r2SCAN50 predicts that an Al-on-In substitution (AlIn) (site 2 of 2) in InGaSb2 (space group Pmn2_1) (site fraction 1/8) has a calculated maximum gap around the Fermi energy of 2.884 eV and a calculated E_LUMO − E_HOMO of 2.884 eV. When undoped Ga0.5In0.5Sb (alloy, F-43m) is measured, the band gap is 0.34 eV.
LDA predicts that Ba2In7Sn (space group P-4m2) (at 2 GPa) has a calculated band gap E_g of 0.00 eV.
r2SCAN predicts that the (110) surface of MgZn3F8 (space group Cm) (ending in F over F and Mg, from the bulk band edges) has an E_vac − E_VBM of 8.17 eV.
r2SCAN predicts that Hf4TiC5 (space group I4/m) has a L* value of 72, a CIELAB red-green coordinate a* of 1, a CIELAB b* of 3 and a C*_ab of 3.
r2SCAN+rVV10 predicts that amorphous Al36.7Hf2.8O60.6 (remark: a learned potential made the glass) has a Cahill-Watson-Pohl minimum thermal conductivity at room temperature of 1.4 W/m-K, a Cahill-Pohl minimum thermal conductivity at high temperature of 1.8 W/m-K, a compressional wave velocity of 7.34 km/s and a shear wave speed of 4.04 km/s.
r2SCAN gives InTe (space group Fm-3m) (+1.2% uniaxial strain along [111]) a density of electronic states g(E) within roughly 0.2 eV on either side of the Fermi level of 0.483 states/eV per atom, an average band velocity magnitude at E_F of 9.416 10⁵ m/s, a strain energy per atom of 0.588 meV atom⁻¹ and a σ_uniaxial (tensile > 0) of 0.513 GPa.
r2SCAN gives Mg3Sc2GeS4 (space group C2/m) a formation energy of -1.55 eV/atom.
AM05 predicts that SnZrCl6 (space group R-3) has a Debye characteristic temperature from elastic data of 183.1 K.
r2SCAN+U gives Mg2Cr3O8 (space group P6_3mc) an elastic constant C11 of 323 GPa, an elastic constant C12 of 127 GPa, an elastic constant C13 of 90.5 GPa, an elastic constant C33 of 195 GPa and an elastic constant C44 of 50.9 GPa.
r2SCAN gives LaIr2P (space group Cmcm) an elastic constant C11 of 252 GPa, an elastic constant C12 of 113 GPa, an elastic constant C13 of 146 GPa, an elastic constant C22 of 310 GPa, an elastic constant C23 of 139 GPa and an elastic constant C33 of 268 GPa.
HISS predicts that CuInSiTe4 (space group I-4) has a calculated HISS band gap of 1.77 eV and a calculated difference between the lowest direct and fundamental band gaps (E_dir − E_g) in HISS of 0.35 eV.
r2SCAN shifted to the HSE06 gap gives potassium lutetium double phosphate (space group P2_1/m) a refractive index in the long-wavelength limit of 1.65, an optical permittivity ε_opt of 2.71, a refractive index n (λ = 589 nm) of 1.66, an optical anisotropy Δn in the long-wavelength limit of 0.014, a double refraction for 589 nm light of 0.014 and an Abbe number (ν_d) of 74.
r2SCAN predicts that ScCoB2 (space group Pnma) has a modulus of elasticity in shear of 138 GPa and a modulus of elasticity in tension of 337 GPa.
r2SCAN predicts that Si(001)/Sc3Si5(11-20) heterointerface with Ga atoms occupying Si sites (0.56·10¹⁴ at./cm²) (remark: the reference site may not be converged; an idealized interface; this method failed its lab check) has an interfacial segregation energy (Si bulk reference) of -0.91 eV and an energy to transfer the dopant from the Sc3Si5 interior to the interface of -0.15 eV.
SOGGA predicts that HfTi2O (space group Cmmm) has a density of electronic states g(E) within roughly 0.2 eV on either side of the Fermi level of 0.517 states/eV per atom, an average band velocity magnitude at E_F of 3.272 10⁵ m/s, a polarization-averaged intraband plasma energy of 3.565 eV and a direction-averaged ρλ of 15.84 10⁻¹⁶ Ω m².
r2SCAN predicts that Sr3Ca12La (space group P4/mmm) has a net spin moment of 0.00 μ_B/atom.
WC gives RbNaOsO4 (space group I-4) a min. optical phonon freq. at Γ (imag. as negative) of 89.14 1/cm.
PBE+U, Reuss's bound, as under hydrostatic pressure gives dwornikite (NiSO4·H2O) a bulk modulus of 54 GPa. When NiSO4·H2O (C2/c) is measured, the bulk modulus is 60 GPa (monoclinic kieserite type (alpha), high-pressure crystallography).
r2SCAN+rVV10 gives CsK(SH)2 (space group Pm) a formation energy relative to the convex hull of 46 meV atom⁻¹, a cohesive energy (E_coh) of 2.99 eV/atom and a density of 2.47 g/cm³.
r2SCAN + spin-orbit coupling predicts that CsKVS3 (space group C2/m) has a spin-orbit-induced spin splitting in the valence band of 0.00 meV, a valence-band spin-splitting coefficient α of 0.00 eV Å, a conduction-band spin splitting of 0.00 meV and a coefficient α of the linear-in-k spin splitting in the conduction band of 0.00 eV Å.
r2SCAN predicts that Y4CoIn3 (space group P4/mmm) has a bulk modulus of 65 GPa.
r2SCAN predicts that Ba2MgIn3Sn4 (space group P-4m2) has an ω_p of 4.49 eV, a Fermi velocity v_F (rms) of 9.45 ×10⁵ m/s, a ρ_0λ product of 25.2 ×10⁻¹⁶ Ω m², a min. plasma freq. of 0.97 eV, a plasma frequency along the direction where it is highest of 5.45 eV and a best-axis ρλ of 17.4 ×10⁻¹⁶ Ω m².
r2SCAN predicts that Rh6SnSb (space group Fm-3m) has a bulk modulus of 224 GPa.
r2SCAN gives Y4Ru3In (space group P4/mmm) an elastic constant C11 of 157 GPa, an elastic constant C12 of 78.6 GPa, an elastic constant C13 of 74.7 GPa, an elastic constant C33 of 148 GPa, an elastic constant C44 of 41.0 GPa and an elastic constant C66 of 51.0 GPa.